Calculated properties

r2SCAN with the coupling to phonons run on Al4Se3S2 in C2/m finished: Sommerfeld coefficient γ (r2SCAN, SOC-corrected where applicable) = 6.14 mJ/(mol K²)
r2SCAN+U run on K2AgPu3O12 in R-3m finished: J_s = 0.041 T
r2SCAN+rVV10 run on C15H11Cl2N3O2S in P-1 finished: electron effective mass along a direction 23° from [100] = 5.8 m₀, effective mass of electrons at an angle of 21° to the normal of the ab plane = 16 m₀, m_e* at 4° from b = 50 m₀
r2SCAN+rVV10 run on MgGaAlTeSe3 in P1, T = 600 K finished: a-axis lattice thermal conductivity of a single 100 nm grain = 1.8 W/(m K), intragrain lattice thermal conductivity along b for a grain size of 100 nm = 1.9 W/(m K), lattice thermal conductivity along the c axis within a single 100 nm grain = 2.4 W/(m K)
DFT-HSE06 run on CuP2 in P2_1/c, (100) face, top layer Cu, then P, from the bulk band edges finished: surface electron affinity χ = 3.0 eV
r2SCAN+rVV10 run on PdAu2Bi6 in P2_1/c finished: density of states at the Fermi level = 0.48 per eV per atom
DFT-r2SCAN run on Ti6Pt5Cu in C2/m finished: calculated band gap with SOC = 0.00 eV
DFT-HSE06 run on CaCN2 in R-3m finished: cell volume per atom = 15 Å3/atom [expt.: volume 14.54 Å³/atom (diffraction)]
r2SCANh run on Bi2SiO5 in Cmc21 (remark: without LO-TO splitting) finished: ω_max(Γ) = 1048 cm-1
DFT-r2SCAN run on Li5CuO4 in C2/m, (100) face, 4.5 Å thick film finished: surface formation energy = 1.7 J m⁻²
DFT-r2SCAN run on ScW2Ge in Pmma finished: ρ = 11.49 g/cm^3, signed distance to the hull of all other phases (positive above) = 97 meV/atom, cohesive energy of the solid = 6.31 eV atom⁻¹, DOS at the Fermi level = 0.44 per eV per atom
DFT-HSE06 run on NiAs-type BaO, (11-24) face, top layer BaO, then BaO, from the bulk band edges finished: surface electron affinity χ = 0.0 eV [expt.: BaO (Fm-3m): surface electron affinity 1 eV (single crystal, approximate value, optical)]
r2SCAN+rVV10 run on Cd2SnSiAs4 in I-4 finished: m_e* in the ab plane = 0.055 m₀, electron mass parallel to the c-axis = 0.055 m₀
DFT-r2SCAN run on Sr3Lu4O9 in R3, at 600 K finished: frequency at which the normalised accumulated lattice thermal conductivity for 100 nm crystallites reaches 50% = 51 cm-1, frequency at which the normalised accumulated lattice thermal conductivity for 100 nm crystallites reaches 90% = 144 cm-1
r2SCAN+U run on Cr(SO4)F in P-1 finished: Cr phonon band center = 320 cm-1, S phonon band center = 695 cm-1, O phonon band center = 536 cm-1, F phonon band center = 340 cm-1
DFT-r2SCAN run on ScPdPtZn in I-4m2 finished: G = 56.7 GPa, tensile modulus = 152 GPa, Poisson's ratio = 0.34, ρ = 10.9 g/cm^3, bulk modulus (K) = 156 GPa, A^U = 1.1
r2SCAN+U run on CaV2O4 in P2_1/c, paired Ca-on-V and V-on-Ca antisites, charge: 0 finished: energy cost of swapping two nearby atoms = 2.61 eV
DFT-r2SCAN run on ScSi2O6 in P-1 finished: cell volume per atom = 12 Å3/atom
DFT-r2SCAN run on double perovskite Sr2YBiO6 finished: Bi–O nearest-neighbor distance = 2.10 Å, Y–O nearest-neighbor distance = 2.24 Å, Sr–O nearest-neighbor distance = 2.52 Å
DFT-r2SCAN run on Ca2CuGa7 in P-4m2 finished: mean Bader atomic volume of calcium = 14.4 Å3, mean Bader atomic volume of copper = 17.3 Å3, mean Bader atomic volume of gallium = 20.5 Å3
r2SCAN and PBEsol+U run on V4SiTe4S4 in F-43m finished: stiffness coefficient c11 = 70.2 GPa, stiffness coefficient c12 = 26.8 GPa, stiffness coefficient c44 = 37.5 GPa
r2SCAN+rVV10 run on TaNbSe4 in C2/m finished: CIELAB lightness = 64, CIELAB a* = 9, CIELAB b* (+ yellow, − blue) = 16, CIELAB chroma C* = 19
DFT-r2SCAN run on CaRh6SiSb3 in P-6m2 finished: mean Bader atomic volume of calcium = 13.1 Å3, mean Bader atomic volume of rhodium = 17.4 Å3, mean Bader atomic volume of silicon = 10.1 Å3, mean Bader atomic volume of antimony = 19.9 Å3
rVV10 run on TaWSe3Te in P3m1, +3% (0001) biaxial strain finished: calculated band gap = 0.0 eV
DFT-r2SCAN run on Mg3IrZn2 in P2/m finished: σ_abs/V for a small spherical nanoparticle in water at λ = 400–700 nm = 14 μm²/μm³, σ_abs/V for a small spherical nanoparticle in water at λ = 700–1350 nm = 3.3 μm²/μm³
DFT-HSE06 run on Li2W2O7 in P-1 finished: magnetic moment = 0.0 μB/atom
r2SCAN+rVV10 run on MgZnSe2 in P-4m2, (100) face finished: surface formation energy = 0.6 J m⁻²
r2SCAN+rVV10 run on orthorhombic Ni3B(011) on top of hexagonal V2AlC(0001), fit 2 finished: W_sep = 5.35 J m⁻², smallest cross-interface atomic separation = 2.16 Å, work function difference (Ni3B minus V2AlC) = 0.00571 eV
r2SCAN+rVV10 with HSE06 band edges run on In2AsP in I-42d, Ho-on-In substitution, at the defect's most favorable μ limit finished: formation energy with the Fermi level at midgap = 1.69 eV
r2SCAN+rVV10 run on MnNi5Cu6 in Immm, at 6 GPa finished: density of states N(E) averaged over approximately E_F ± 0.4 eV = 0.828 states/eV per atom, spin polarization P close to the Fermi level = -41.87 %, largest atomic spin magnetic moment = 3.786 μ_B
SevenNet-l3i5 (machine-learned potential) run on In3GaAl2Sb6 in C222 finished: θ_D^el = 178.6 K
HSE06 with spin–orbit coupling run on In0.125Al0.8125Ga0.0625P/GaAs interface, coherently strained to (001)-oriented GaAs finished: conduction band step from In0.125Al0.8125Ga0.0625P to GaAs = 0.175 eV, valence band step from GaAs to In0.125Al0.8125Ga0.0625P = -0.817 eV, calculated band gap of In0.125Al0.8125Ga0.0625P = 1.947 eV, calculated band gap of GaAs = 1.304 eV